Simulation summary

B2 PdAl by r²SCAN+rVV10 → width of the transparency window above the lowest plasmon 0.00 eV, width of the spectral range with hyperbolic behavior 0.00 eV, metric chroma (C*) 48, L* value 79, color coordinate a* 29, yellowness (b*) 38
Mg3OsH6 [Cc] by HSE06 → calculated E_gap 1.92 eV
Li3PH(BH4) [Cm, No. 8] by r2SCAN → formation enthalpy -0.43 eV atom⁻¹
alpha-Sn [Fd-3m] by PBEsol → mean atomic volume 35.0 Å3/atom [experiment: volume = 34.19 Å³/atom (diffraction)]
AgZnPS4 [I-4, No. 82] by PBEsol → formation enthalpy -0.39 eV atom⁻¹
MoO2S [Amm2, No. 38] by r²SCAN+D4, averaged at 300 K → direction-averaged hole mass 1.42 m_0
L12 ScGa3 [Pm-3m] by PBEsol (remark: doubtful) → Fermi velocity averaged over the Fermi surface 6.178 10⁵ m/s
GaBNP [P-6m2, No. 187], (0001) biaxial strain, ε = -2.4% by PBE+D3(BJ) → calculated E_gap 0.24 eV
BaPd3Zn5 [Cmcm] by r²SCAN+rVV10 → calculated density 7.79 g/cc, E_hull (compound itself excluded from the hull) 68 meV per atom, energy of cohesion 3.10 eV atom⁻¹, total density of states (TDOS) at EF 0.40 per eV per atom
Pb2MnF6 [C2/m] by r²SCAN+U → calculated density 7.20 g/cc, E_hull (compound itself excluded from the hull) 36 meV per atom [experiment: Pb2MnF6 (tetragonal, P42/nbc): density = 7.1 g/cm³ (powder, pycnometry)]
ZnSiN2 [R-3m, No. 166] by LDA → effective mass of electrons 0.43 m_0
CdF2, nanosheet, bilayer, 0° twist, F atop Cd by LDA → interlayer binding energy of the bilayer 0.748 J/m2
WSSe [R3m], sheet, 3 layers by PBE+D3(BJ) → cleavage energy 0.66 J/m2
2H-GaSb by HSE06+D3 → ε(0) 13.4 [experiment: GaSb (F-43m): static permittivity = 16.1]
TiMn3Co4 [Im-3m, No. 229], transition: Curie by PBE force theorem → θCW (magnetic force theorem) 1028 K, magnon bandwidth from the magnetic force theorem 712 meV, spin-wave stiffness constant (magnetic force theorem) 536 meV Å²
RuAl [P-6m2, No. 187], at the lattice parameters of RuCu by PBE+SOC → near-Fermi-level density of states (DOS, window half-width ≈ 0.2 eV) 0.721 states/eV per atom, Fermi velocity averaged over the Fermi surface 5.400 10⁵ m/s
Al2CrF9 [P-3m1, No. 164] by r²SCAN+U → calculated density 3.11 g/cc, E_hull (compound itself excluded from the hull) 24 meV per atom
Bi2S3, nanosheet by r²SCAN+D3(BJ) → VBM depth below vacuum 6.65 eV
LaBi2O4Cl [P4/mmm, No. 123] by HSE06@PBE → calculated E_gap 2.17 eV [experiment: LaBi2O4Cl (P21/c): band gap = 2.79 eV (powder, optical absorption edge)]
LiY2Pb6 [Fm-3m, No. 225] by r2SCAN → total magnetic moment per atom 0.00 μ_B/atom
VO [Pmmn, No. 59] by r²SCAN+rVV10 → effective hole mass mh* along the direction of largest mass 17.49 m_0, VB1–VB2 splitting at the VBM 0.03 eV, minimum CB to CB+1 separation ΔE_min around the CBM 0.00 eV, smallest separation ΔE_min to the next band for near-edge hole states 0.00 eV
WN [P63/mmc] by PBE → mean atomic volume 10.1 Å3/atom [experiment: WN (P-6m2): volume = 10.23 Å³/atom (diffraction)]
ordered InP0.5As0.5 [R3m, No. 160], Si incorporated on the In sublattice (next to 1 As and 3 P), 1 in every 14 substituted by PBE (remark: doubtful) → lattice parameter c 20.96 angstrom, atomic volume change ΔΩ/Ω0 -1.531 %
SbI3 [C2/m] by r²SCAN+rVV10 → calculated density 5.02 g/cc, energy of cohesion 2.13 eV atom⁻¹ [experiment: SbI3 (R-3): cohesive energy = 1.73 eV per atom (heats of formation); SbI3 (rhombohedral, R-3): density = 4.92 g/cm³ (298 K)]
La2ZnO2I4 [P-4m2, No. 115] by HSE06 → calculated lowest direct bandgap 4.04 eV
Ra2PdTeO6 [Fm-3m, No. 225] by HSE06 → calculated lowest direct bandgap 1.70 eV
Cs2Po [Pnma] by r²SCAN+rVV10 → mean atomic volume 51.0 Å3/atom
CsKP3 [Fmmm] by HSE06 → bandgap calculated with the HSE06 hybrid functional 1.48 eV
PbSnI4 [P3m1, No. 156] by rev-vdW-DF2 → mean atomic volume 41.4 Å3/atom
SrFeScO4 [C2/m, No. 12] by r²SCAN+U+rVV10 → largest local moment 3.87 μ_B, μ0M 0.00 T, FM stabilisation energy against the most favourable competing order -63.9 meV per magnetic atom
hcp La [P6_3/mmc, No. 194] by PBEsol → ρ0 × λ (∥ c) 7.397 10⁻¹⁶ Ω m²
RhAsI [P3m1, No. 156], nanosheet, 1 layer thick by PBE+D3(BJ) → cleavage energy 0.79 J/m2